{"formula": "Ag5In", "sg": "P-62m", "xc": "DFT-HSE06", "enthalpy of formation [eV/atom]": -0.05}
{"formula": "CaCuLuSSe2", "sg": "Cmcm, orthorhombic", "xc": "DFT-r2SCAN", "enthalpy of formation [eV/atom]": -1.75}
{"formula": "CoIn12La4", "sg": "Im-3m, cubic", "xc": "DFT-r2SCAN", "enthalpy of formation [eV/atom]": -0.53}
{"formula": "CaZr2N3", "sg": "I4/mmm", "xc": "DFT-PBEsol", "enthalpy of formation [eV/atom]": -1.67}
{"formula": "GeTa2O6", "sg": "Cc", "xc": "r2SCAN+rVV10", "enthalpy of formation [eV/atom]": -2.72}
{"formula": "MgRu4Zr5", "sg": "P4/mmm, tetragonal", "xc": "DFT-r2SCAN", "enthalpy of formation [eV/atom]": -0.54}
{"formula": "Ca3Pd4Sr3", "sg": "Amm2, orthorhombic", "xc": "DFT-r2SCAN", "enthalpy of formation [eV/atom]": -0.52}
{"formula": "GeRh2S5", "sg": "P-6m2, hexagonal", "xc": "r2SCAN+rVV10", "enthalpy of formation [eV/atom]": -0.29}
{"formula": "YAgIn5", "sg": "P4/mmm", "xc": "DFT-r2SCAN", "enthalpy of formation [eV/atom]": -0.29}
{"formula": "CuNiRuTa", "sg": "Pmmm, orthorhombic", "xc": "DFT (LDA)", "enthalpy of formation [eV/atom]": -0.22}
{"formula": "LiAg2Sb", "sg": "P63/mmc", "xc": "DFT-r2SCAN", "enthalpy of formation [eV/atom]": -0.17}
{"formula": "HfO3Sr", "sg": "R-3, rhombohedral", "measured": "HfO3Sr (Pnma): formation enthalpy = -1784 kJ/mol (298 K, Kubaschewski's thermochemical tables)", "xc": "DFT-HSE06", "enthalpy of formation [eV/atom]": -3.39}
{"formula": "NZr2", "sg": "R-3m, rhombohedral", "xc": "DFT-r2SCAN", "enthalpy of formation [eV/atom]": -1.30}
{"formula": "Be2Cs2F8Sr", "sg": "R-3m, rhombohedral", "xc": "DFT-r2SCAN", "enthalpy of formation [eV/atom]": -3.57}
{"formula": "Cd3SSe5Zn3", "sg": "P3m1, trigonal", "xc": "vdW-DF-cx", "enthalpy of formation [eV/atom]": -0.58}
{"formula": "CaH8LiMn", "sg": "I-4, tetragonal", "xc": "DFT-r2SCAN", "enthalpy of formation [eV/atom]": -0.29}
{"formula": "BaSn2Te3", "sg": "P-3m1, trigonal", "xc": "r2SCAN+rVV10", "enthalpy of formation [eV/atom]": -0.83}
{"formula": "Hf3Se8Sn", "sg": "P2, monoclinic", "xc": "DFT-HSE06", "remark": "doubtful: it includes the strain energy of another functional's geometry", "enthalpy of formation [eV/atom]": -1.06}
{"formula": "Pd5As3", "sg": "P3121", "xc": "r2SCAN+rVV10", "enthalpy of formation [eV/atom]": -0.32}
{"formula": "Au4HfTi", "sg": "P4/mmm, tetragonal", "xc": "DFT-r2SCAN", "enthalpy of formation [eV/atom]": -0.54}
{"formula": "OsGe2", "sg": "C2/m", "xc": "LAK", "enthalpy of formation [eV/atom]": 0.01}
{"formula": "Rb3KGa4O8", "sg": "P212121", "xc": "r2SCAN+rVV10", "enthalpy of formation [eV/atom]": -2.06}
{"formula": "Li4DySc3Se8", "sg": "R-3m", "xc": "DFT-r2SCAN", "enthalpy of formation [eV/atom]": -1.86}
{"formula": "BiNaS2", "sg": "C2/m, monoclinic", "xc": "r2SCAN+rVV10", "enthalpy of formation [eV/atom]": -0.88}
{"formula": "GaPd8Ta2", "sg": "Immm, orthorhombic", "xc": "DFT-r2SCAN", "enthalpy of formation [eV/atom]": -0.44}
{"formula": "AgCs3CuI", "sg": "Pmma, orthorhombic", "case": "superlattice with a 2 + 2 repeat", "xc": "DFT-r2SCAN", "enthalpy of formation [eV/atom]": -0.42}
{"formula": "CdS2Zn", "sg": "P-4m2, tetragonal", "xc": "r2SCAN+rVV10", "enthalpy of formation [eV/atom]": -0.86}
{"formula": "MgCrN2", "sg": "P63/mmc", "xc": "RPA@r2SCAN", "enthalpy of formation [eV/atom]": -0.76}
{"formula": "O6Sc2SnZn", "sg": "R3, rhombohedral", "xc": "DFT (LDA)", "remark": "doubtful: it includes the strain energy of another functional's geometry", "enthalpy of formation [eV/atom]": -2.85}
{"formula": "Pb6S5Se", "sg": "C2/m, monoclinic", "xc": "DFT-PBEsol", "enthalpy of formation [eV/atom]": -0.56}
{"formula": "MgAl2GeAs4", "sg": "I-4", "xc": "r2SCAN+rVV10", "enthalpy of formation [eV/atom]": -0.45}
{"formula": "Nb2Ta3", "sg": "R-3m, rhombohedral", "xc": "DFT-PBEsol", "enthalpy of formation [eV/atom]": -0.01}